Task: estimate the r²SCAN+U shifted to the HSE06 gap result for Rb2GaCrF6 (Fm-3m, no. 225).
Answer: long-wavelength limit of the optical refractive index n∞ 1.66, high-frequency relative permittivity 2.76, n(589 nm) 1.70, constringence 22, E_onset (direct absorption, α = 1/μm) 4.51 eV and computed optical absorption onset relative to Eg 0.00 eV

Task: estimate the r2SCAN result for PdCu4Ge (C2/m, no. 12).
Answer: computed band-gap energy 0.00 eV

Task: estimate the r2SCAN result for Ca2Au3Al4Si (P-4m2, no. 115).
Answer: absorption cross section per unit volume of a small sphere in water from 400 to 700 nm 20 μm²/μm³ and absorption cross section per unit volume of a small sphere in water from 700 to 1350 nm 5.3 μm²/μm³

Q: What does r2SCAN give for EuNiSi2 (Cmcm, no. 63)?
A: The bulk modulus K is 104 GPa.

Q: What does r2SCAN give for Mn2Rh3In (Cmmm, no. 65)?
A: The C11 is 290 GPa, the C12 is 85.7 GPa, the C13 is 141 GPa, the C22 is 290 GPa, the C23 is 136 GPa and the C33 is 249 GPa.

Q: What does r²SCAN+U give for the (310) surface of Hf2TiO6 (Pbcn, no. 60)?
A: The surface energy per unit area is 1.49 J m⁻².

Q: What does r2SCAN give for CrIrPd2 (P4/mmm)?
A: The volume is 14.4 Å3/atom.

Task: estimate the PET-OMAD-S (machine-learned potential) result for Hf2TaC2N (I4mm, no. 107).
Answer: lowest zone-center optical phonon frequency (negative if imaginary) 121.9 cm^-1

Experiment gives LiInSe2 (Pna21) a band gap of 2.83 eV (300 K, UV-vis-NIR transmission).
Q: What does r²SCAN+rVV10 give for LiInSe2 (Pna21)?
A: The computed band-gap energy is 2.17 eV.

Q: What does r2SCAN give for PuHS (P-6m2)?
A: The ΔHf is -1.55 eV atom⁻¹.

Task: estimate the r²SCAN+rVV10 result for melt-quenched amorphous In2O3–Ga2O3–SnO2 (74.3 mol% In2O3, 16.2 mol% Ga2O3, 9.5 mol% SnO2) (remark: a learned potential made the glass; this method failed its lab check; its conductivities tend to be low).
Answer: Allen-Feldman thermal conductivity at 100 K 0.449 W m-1 K-1, Allen-Feldman thermal conductivity at 150 K 0.591 W m-1 K-1, Allen-Feldman thermal conductivity at 200 K 0.689 W m-1 K-1, Allen-Feldman thermal conductivity at 250 K 0.757 W m-1 K-1, Allen-Feldman thermal conductivity at 400 K 0.858 W m-1 K-1 and Allen-Feldman thermal conductivity at 500 K 0.888 W m-1 K-1

Q: What does r2SCAN give for PtZn8Ga2 (C2/m, no. 12)?
A: The principal EFG component Vzz at the Ga site is -1.32 ×10²¹ V/m², the Ga quadrupolar asymmetry parameter ηQ is 0.27, the abs(CQ) for Ga is 5.45 MHz and the highest zero-field quadrupole resonance frequency of the Ga nuclei is 2.76 MHz.

Task: estimate the r²SCAN+rVV10 result for Fm-3m Fe3Si(111) on Cmc21 Rb2Se3(110) (remark: this method failed a lab check: work of separation).
Answer: work of interfacial separation 1.65 J m⁻²

Q: What does r2SCAN give for pyrochlore Tl2Mn2O7?
A: The light transmittance τv of a layer of thickness 10 nm under daylight illumination is 58 %, the −Re(ε)/Im(ε) at a wavelength of 633 nm is 0.00, the reflectance R at λ = 633 nm is 30 % and the polarised reflectance contrast ΔR at 633 nm is 0 points.

Q: What does r²SCAN+rVV10 give for I41/amd Sn(100) on Pmc21 ScAlN2(100) [wurtzite (11-20)] (remark: this method failed a lab check: work of separation)?
A: The work of interfacial separation is 1.14 J m⁻².

Q: What does HSE06 give for an aluminum–fluorine defect pair (Al_Ga–F_i) in InGaZnO4 (P2/m, no. 10) (an ordered alloy) (remark: Al_Ga–F_i can rearrange into a lower defect; shallow levels aren't counted)?
A: The maximum stable charge is 2 e and the lowest stable charge state is -1 e.

Q: What does r²SCAN+rVV10 give for bcc W(100) on fcc Pd(100), coincidence cell 3?
A: The work of interfacial separation is 5.23 J m⁻², the shortest interatomic distance across the interface is 2.47 angstrom and the contact potential is -0.627 eV.

Q: What does r²SCAN+rVV10 give for Si3BP5 (P222)?
A: The volume is 16.8 Å3/atom.

Q: What does RPA@PBEsol give for CoPtAs (F-43m, no. 216) (remark: doubtful: it includes the strain energy of another functional's geometry)?
A: The ΔHf is -0.06 eV atom⁻¹.

Task: estimate the HSE06 result for a random alloy of SrGa2Al2O7 (C2/c, no. 15).
Answer: computed Eg^SOC 4.90 eV and computed bowing constant of the band gap 0.22 eV

Q: What does r²SCAN+rVV10 give for Tl2CuHgI6 (C2/m, no. 12)?
A: The density of states effective mass for electrons is 3.7 m₀, the 300 K effective density of conduction-band states NC is 1.8e+20 cm^-3, the E(next same-spin CB) − E(lowest CB) is 1.17 eV, the effective mass of holes is 1.9 m₀, the mh* (DOS) is 2.8 m₀ and the effective density of states at the valence band edge at 300 K is 1.2e+20 cm^-3.

Q: What does r2SCAN give for HfTi2Pd4As4 (Pm, no. 6)?
A: The number of 5d electrons per hafnium atom in filled states is 3.0, the EF-referenced center of mass of the occupied Hf 5d partial DOS is -3.27 eV, the number of 3d electrons per titanium atom in filled states is 2.9, the EF-referenced center of mass of the occupied Ti 3d partial DOS is -2.20 eV, the number of 4d electrons per palladium atom in filled states is 9.2 and the EF-referenced center of mass of the occupied Pd 4d partial DOS is -3.80 eV.

Task: estimate the r²SCAN+rVV10 result for C16H16ClNO2S (P-1).
Answer: E_above_hull 225 meV per atom, crystal binding energy relative to isolated atoms 4.88 eV atom⁻¹ and theoretical density 1.48 g cm⁻³

Q: What does r²SCAN with independent particles and G0W0's gap, where absorption reaches 1 per μm give for ordered MgTe0.75Se0.25 (Pmn2_1, no. 31) (gap: G0W0, wavelength: 589, thickness: 30)?
A: The optical absorption edge taken at α = 1 μm⁻¹ is 4.22 eV.

Q: What does r2SCAN give for YCo2Ga2B (P4/mmm, no. 123)?
A: The net magnetization is 0.24 T and the spin polarization P at the Fermi energy is 31 %.

Q: What does r2SCAN give for Dy5Ir4Si10 (P4/mbm, no. 127)?
A: The average partial charge on dysprosium by Bader partitioning is 1.60 e, the average partial charge on iridium by Bader partitioning is -2.04 e and the average partial charge on silicon by Bader partitioning is 0.02 e.

Q: What does r²SCAN+rVV10 give for NpSe3 (P2_1/m, no. 11)?
A: The number of 6d electrons per neptunium atom in filled states is 2.4, the number of 5f electrons per neptunium atom in filled states is 4.0, the EF-referenced center of mass of the occupied Np 5f partial DOS is -1.59 eV, the number of 4p electrons per selenium atom in filled states is 4.2 and the EF-referenced center of mass of the occupied Se 4p partial DOS is -3.10 eV.

Task: estimate the HSE06 result for Gd2Zr2O7 (Fd-3m, no. 227).
Answer: computed band-gap energy 4.60 eV

Task: estimate the r2SCAN result for CsCuF5 (Immm, no. 71).
Answer: ΔHf -1.90 eV atom⁻¹

Task: estimate the r2SCAN result for the (101) surface of ScZr6In (P4/mmm) (ending in half a plane of Zr over ZrIn).
Answer: work function Φ 3.44 eV

Task: estimate the r2SCAN result for B1 ScS.
Answer: ε1 at 633 nm -5.9 and ε2 at 633 nm 2.2

Task: estimate the r2SCAN result for Sc3RuC3 (Cmcm, no. 63).
Answer: ρλ along the worst axis 37.6 ×10⁻¹⁶ Ω m² and transport spin polarization 28 %